Calculated properties

When C14H10CdN2O5 (P2/c, No. 13) is calculated with r2SCAN+rVV10, the hole effective mass along the c axis is 16 m₀.
When elpasolite Rb2NaYF6 (Fm-3m) is calculated with r2SCAN meta-GGA, the V/N is 17.2 Å^3/atom. As measured, it has a volume of 17.59 Å³/atom (diffraction).
When Hf5ZnSb3 (P63/mcm, No. 193) is calculated with r2SCAN meta-GGA, the bulk modulus is 129 GPa.
When wurtz-stannite AgCd2GaS4 is calculated with r2SCAN meta-GGA, the calculated E_gap is 1.59 eV. In experiments on AgCd2GaS4 (Pmn21), the band gap is 2.28 eV (single crystal, 297 K, optical absorption edge).
We ran r2SCAN meta-GGA on CaYCuSi3 (Fmmm, No. 69) and found that its Ca 3d partial density of states at the Fermi level per eV per Ca atom is 0.51, its Y 4d partial density of states at the Fermi level per eV per Y atom is 0.86, its Cu 3d partial density of states at the Fermi level per eV per Cu atom is 0.073 and its Si 3p partial density of states at the Fermi level per eV per Si atom is 0.17.
We ran HSE06 hybrid DFT on valence-band holes in NaDySe2 (R-3m, No. 166) and found that its S (300 K, doping 1e+18 cm⁻³) is 534 μV K⁻¹, its S (300 K, doping 1e+19 cm⁻³) is 338 μV K⁻¹, its S (300 K, doping 1e+20 cm⁻³) is 163 μV K⁻¹ and its S (300 K, doping 1e+21 cm⁻³) is 71 μV K⁻¹.
When R-MnO2 (300 K) is calculated with r2SCAN+U, the median phonon MFP for thermal transport is 98 nm, the median heat-carrier speed is 4.1 km/s and the median phonon lifetime (heat-carrying modes) is 20 ps.
We ran r2SCAN+rVV10 on I4/mmm TiH2(101) on P4/nmm TmOI(001) and found that its minimum distance across the interface d_min is 3.03 angstrom and its dipole-induced potential shift at the interface is 0.58 eV.